Zn8SSe7 in P3m1, neutral vacancy on the Se sublattice (site 5 of 7), 48-site supercell
functional: r2SCANh
computed widest gap near the Fermi level: 2.310 eV
computed gap between filled and empty levels: 2.310 eV

Li2MgI4 in Cmmm, Br at the I position (5-fold site), 1/16 substitution
functional: PBEsol
computed widest gap near the Fermi level: 3.293 eV
computed gap between filled and empty levels: 3.293 eV

Sc4C3 in I-43d
functional: mTASK
computed widest gap near the Fermi level: 0.890 eV
computed gap between filled and empty levels: 0.890 eV

CsCuBr3 in I4/mmm
functional: r2SCAN+D4
computed widest gap near the Fermi level: 2.578 eV
computed gap between filled and empty levels: 0.172 eV
expt.: CsCuBr3 (orthorhombic, face-sharing octahedral dimers, C2221): band gap = 1.8 eV (powder, 300 K, diffuse reflectance UV-Vis)